First-principles data

When NiMnRh2O6 [R3] is calculated with r²SCAN+U, the cell volume per atom is 10 A^3/atom.
When YTh [No. 123] is calculated with r2SCAN, the cell volume per atom is 33 A^3/atom.
We ran PBEsol on mercuric sulfate [No. 31] and found that its effective mass of electrons is 0.35 m_0.
When GdIrBeH2 [No. 194] is calculated with r2SCAN, the highest zone-centre vibrational wavenumber excluding the longitudinal-optical (LO) shift is 1995 cm⁻¹, the minimum optical vibrational frequency is 78 cm⁻¹ and the in-phase vibration frequency of H and its periodic replicas is 1285 cm⁻¹.
When zinc manganite [No. 141] is calculated with r²SCAN+U+rVV10, the largest atom-resolved magnetic moment is 3.32 μB, the volume magnetization μ_0M is 0.00 T and the energy by which FM order is favored over the best competing order is -46 meV per magnetic atom.
When Rb2CaVF6 [No. 225] is calculated with PET-OMat, quasi-harmonic to first order (on a structure that the potential relaxed and DFT didn't), the orientationally averaged coefficient of linear thermal expansion α at 300 K from a machine-learned interatomic potential is 15.9 ×10⁻⁶ K⁻¹, the average coefficient of linear thermal expansion between 300 and 1000 K from a machine-learned interatomic potential is 17.4 ×10⁻⁶ K⁻¹, the Grüneisen γ (300 K, ML potential) is 1.15, the linear thermal expansion coefficient along the a axis at 300 K from a machine-learning potential is 15.9 ×10⁻⁶ K⁻¹, the linear thermal expansivity parallel to b at T = 300 K (machine-learned force field) is 15.9 ×10⁻⁶ K⁻¹ and the thermal expansion coefficient along the c axis at 300 K from a machine-learned potential is 15.9 ×10⁻⁶ K⁻¹.
We ran r²SCAN+rVV10 on Cu2MnTe2 [No. 216] and found that its D_calc is 6.79 g cm⁻³, its decomposition energy (negative if stable) is 30 meV per atom, its E_coh is 3.58 eV/atom and its electronic DOS g(E_F) is 0.00 per eV per atom.
We ran rev-vdW-DF2 on AlSn2Cl7 [No. 157] and found that its cell volume per atom is 30 A^3/atom.
When Ca10V6O25 [No. 174] is calculated with r2SCAN, the enthalpy of formation is -3.1 eV/atom.
We ran r2SCAN on TiVCN [No. 123] and found that its D_calc is 5.57 g cm⁻³, its decomposition energy (negative if stable) is 67 meV per atom, its E_coh is 6.65 eV/atom and its electronic DOS g(E_F) is 0.32 per eV per atom.
When wurtzite zinc oxide [No. 186] (under biaxial strain of +0.5% in the (0001) plane) is calculated with PBEsol, the transverse acoustic velocity v_T in polycrystalline form is 2.644 km s⁻¹ and the Debye temperature from elastic constants is 389.4 K. Measurements on unstrained ZnO (P63mc) find a transverse speed of sound of 2.84 km/s (293 K). Measurements on unstrained ZnO (wurtzite, P63mc) find a Debye temperature of 419.1 K (298 K, from elastic constants, Hill average of single-crystal elastic constants, ultrasonic pulse).
We ran r²SCAN+rVV10 on the (101) surface of LuPd2Ge2 [I4/mmm] and found that its specific surface energy is 1.5 J m-2.
When NaCuTe [Pnma] is calculated with r2SCAN, the magnetization M is 0.0 μ_B/atom.
We ran PBE on copper manganese arsenide [No. 189] and found that its D_calc is 7.18 g cm⁻³, its decomposition energy (negative if stable) is 154 meV per atom, its E_coh is 3.48 eV/atom and its electronic DOS g(E_F) is 0.36 per eV per atom.
We ran r2SCAN on MgAg7 [P4/mmm] and found that its D_calc is 9.26 g cm⁻³, its decomposition energy (negative if stable) is 26 meV per atom, its E_coh is 2.76 eV/atom and its electronic DOS g(E_F) is 0.26 per eV per atom.
When yavapaiite-type BaGe(PO4)2 is calculated with r2SCAN, the cell volume per atom is 13 A^3/atom. Experimentally, it has a volume of 12.95 Å³/atom (293 K, diffraction).